Q: What does HSE06 give for 2H-MoSe2 (space group P63/mmc)?
A: The calculated VBM–CBM gap is 1.60 eV.
When it is measured, the band gap is 1.16 eV (2H, single crystal, 300 K, FTIR transmission).

Q: What does HSE06 give for Ag3SI (space group Pmc21)?
A: The calculated VBM–CBM gap is 1.07 eV.
In experiments on Ag3SI (β, Pm-3m), the optical gap is 1.11 eV (298 K, annealed, photoacoustic spectroscopy).

Task: estimate the rev-vdW-DF2 result for TlZnCl4 (space group P-3).
Answer: calculated VBM–CBM gap 1.13 eV

Q: What does HSE06 give for cubic AlP?
A: The calculated VBM–CBM gap is 2.37 eV.
In the lab, it shows a band gap of 2.45 eV (300 K).

Task: estimate the r2SCAN result for Cs2Na2HgSe2 (space group P3m1).
Answer: calculated VBM–CBM gap 1.11 eV

Q: What does HSE06 give for CsAu (space group Pm-3m) (-0.5% biaxial strain in the (001) plane)?
A: The calculated VBM–CBM gap is 1.00 eV.
Experimentally, unstrained CsAu (Pm-3m) has a band gap of 2.5 eV.

Q: What does PBEsol give for CsAu3Te2 (space group P-3m1) (fixed CsAu3Se2 cell)?
A: The calculated VBM–CBM gap is 0.85 eV.

Q: What does PBE0@PBE give for In6Se5S (space group Cm)?
A: The calculated VBM–CBM gap is 1.72 eV.